Calculated properties

compound, space group, case, method, remark, result, measured
WBO3, "R-3c, no. 167", -, r²SCAN+U, -, crystallographic density D_x 7.89 g/cc; energy relative to competing phases 32 meV per atom, -
PbCdBr2I2, C2/m, -, evGW0@r²SCAN, -, "calculated direct gap E_g,dir 4.189 eV", -
CuHgAuSiS4, "I-4, no. 82", -, hybrid DFT (HSE06), -, calculated minimum direct band gap 1.13 eV, -
In2AlAsSb2, P3m1, "+2% biaxial strain in the (0001) plane, other dimensions held", DFT (PBEsol), -, lowest zone-centre optic mode frequency (negative when imaginary) 24.82 cm⁻¹, -
YPd2In, "P6_3/mmc, no. 194", -, DFT (r2SCAN), -, formation energy -0.9 eV/atom, -
Ba2ScHO3, "I4mm, no. 107", -, DFT (r2SCAN), -, formation energy -2.8 eV/atom, -
post-aragonite SrCO3, Pmmn, -, DFT (r2SCAN), -, volume per atom 12 Å³ per atom, SrCO3 (Pnma): volume = 12.76 Å³/atom (diffraction)
Li2Mg, "Cmcm, no. 63", -, SevenNet-0 (machine-learned potential), -, lowest zone-centre optic mode frequency (negative when imaginary) 37.34 cm⁻¹, -
Bi2SSe2, C2/m, -, r²SCAN+D3(BJ), -, lowest zone-centre optic mode frequency (negative when imaginary) 33.92 cm⁻¹, -
LaSF (lanthanum fluoride sulfide), "P6_3/mmc, no. 194", -, "an estimate of Ce³⁺'s light (PBEsol ΔSCF and a learned potential's force constants, scaled to measurement)", -, estimated photon energy of 5d → 4f emission from trivalent cerium 2.68 eV, -
ZrFeCoIn, "F-43m, no. 216", -, DFT (PBEsol), -, formation energy -0.2 eV/atom, -
MoSbO4, "I4_1md, no. 109", -, r²SCAN+U, -, crystallographic density D_x 6.50 g/cc, -
chalcopyrite magnesium germanium arsenide, -, germanium vacancy, hybrid DFT (HSE06), further charges may be stable, (2+/0) thermodynamic transition level above the valence band edge 0.31 eV; (2+/0) thermodynamic transition level below the conduction band edge 1.22 eV; (0/2−) thermodynamic transition level above the valence band edge 1.40 eV; (0/2−) thermodynamic transition level below the conduction band edge 0.13 eV, -
Mg2IrIn3, P63/mmc, -, DFT (r2SCAN), -, wavelength of the dip in R(λ) 610 nm; dip reflectance 54 %, -
Ni7Ge, Fm-3m, -, DFT (PBEsol), -, bulk resistivity at room temperature 9 micro-ohm cm, -
La4PdSn3, "Pmm2, no. 25", -, DFT (r2SCAN), -, NN Pd–Sn separation 2.92 Å; nearest-neighbour Sn–Sn distance 3.06 Å; NN La–Pd separation 3.16 Å; NN La–Sn separation 3.29 Å, -
Ca4Ag3Bi8, P-4m2, -, r²SCAN+rVV10, -, "hyperbolic bandwidth 0.00 eV; mean ε2 over 800–2500 nm (interband only, no Drude term) 45", -
Y2AuGa3, "P3m1, no. 156", -, DFT (r2SCAN), -, NN Au–Ga separation 2.61 Å; nearest-neighbour Ga–Ga distance 2.65 Å; NN Y–Au separation 2.96 Å; NN Y–Ga separation 2.98 Å, -
TiN (titanium mononitride), "P-6m2, no. 187", -, RPA@PBEsol, doubtful: it includes the strain energy of another functional's geometry, formation energy -1.4 eV/atom, "TiN (NaCl type, Fm-3m): formation enthalpy = -336 kJ/mol (298 K)"
BaCuScS3, Cmcm, at 600 K, DFT (r2SCAN), -, lattice thermal conductivity κ_L in the a direction 2.1 W m⁻¹ K⁻¹; lattice thermal conductivity κ_l in the b direction 1.2 W m⁻¹ K⁻¹; κ_lat (c axis) 1.4 W m⁻¹ K⁻¹, -
NpMn2, "Fd-3m, no. 227", -, DFT (r2SCAN), -, net magnetization 0.6 μ_B/atom, "saturation moment per atom = 0.13 μB (cubic Laves phase (MgCu2 type), magnetization)"
C8H8O3, "P-1, no. 2", -, r²SCAN+rVV10, -, effective mass of holes at 5° to the a-axis 1.3 mₑ; m_h* (5° from b) 5.3 mₑ, -
cubic indium sesquioxide, -, complex of fluorine at the oxygen position and carbon at the oxygen position, DFT (r2SCAN), -, lowest energy found at a separation of 4.13 Å relative to the nearest-neighbor pair (charge state -1) 0.51 eV; lowest energy found at a separation of 4.33 Å relative to the nearest-neighbor pair (charge state -1) 0.61 eV; lowest energy found at a separation of 4.37 Å relative to the nearest-neighbor pair (charge state -1) 0.58 eV; lowest energy found at a separation of 4.5 Å relative to the nearest-neighbor pair (charge state -1) 0.55 eV; lowest energy found at a separation of 4.54 Å relative to the nearest-neighbor pair (charge state -1) 0.63 eV; lowest energy found at a separation of 4.64 Å relative to the nearest-neighbor pair (charge state -1) 0.66 eV, -
SnSi8C, Cm, "neutral Si vacancy (site 7 of 8), 30-atom cell, from the pure elements", TPSS, doubtful: it includes the strain energy of another functional's geometry, defect formation enthalpy ΔH_f 0.8 eV, -
In2Ga6Sn, "P-3m1, no. 164", -, DFT (r2SCAN), -, nearest-neighbour Ga–Ga distance 2.69 Å; NN Ga–Sn separation 2.86 Å; NN In–Ga separation 3.30 Å, -
A-site-ordered perovskite YCu3Mn4O12, Im-3, -, Boltzmann equation in r²SCAN+U, -, "wave-like tunneling fraction of the lattice thermal conductivity at 300 K from the Boltzmann transport equation with r2SCAN+U 6.28 %; mean relative phonon linewidth at 300 K (BTE, r2SCAN+U) 1.43 %", -
Tl3UNp2Te6, "C2/m, no. 12", -, r²SCAN+rVV10, -, net magnetization 0.9 μ_B/atom, -
Fr2LiCoF6, C2/m, -, r²SCAN+U, -, T_C 0.52 K; magnetic transition temperature (MFA) 0.73 K; asymptotic Curie temperature -1.1 K; energy width of the spin-wave spectrum 0.13 meV, -
Cu3Au-type MnPt3, -, -, DFT (r2SCAN), -, "maximum local moment m_max 4.06 μ_B; net magnetization 0.89 T; unsigned degree of spin polarisation at E_F 22 %; lowest energy among non-FM spin configurations, referenced to FM 29 meV per magnetic atom", "ordered moment = 3.6 μB (Cu3Au type, for Mn, 77 K, atomically ordered), saturation magnetisation = 0.804 T (Cu3Au (L1_2) type, 80 K)"
Y4PtAuSe2, "P2/m, no. 10", -, r²SCAN+rVV10, -, bulk modulus K 81 GPa, -
GaAl3P4, "Pmn2_1, no. 31", -, hybrid DFT (HSE06), -, calculated E_gap 2.3 eV, -
K2Ca6Si4O15, "P2/c, no. 13", "silicon vacancy, site 4g at 0.22 0.21 0.24", hybrid DFT (HSE06), -, (+/0) thermodynamic transition level above the valence band edge 1.71 eV; (+/0) thermodynamic transition level below the conduction band edge 4.95 eV; (0/2−) thermodynamic transition level above the valence band edge 2.91 eV; (0/2−) thermodynamic transition level below the conduction band edge 3.75 eV; (2−/4−) thermodynamic transition level above the valence band edge 3.51 eV; (2−/4−) thermodynamic transition level below the conduction band edge 3.14 eV, -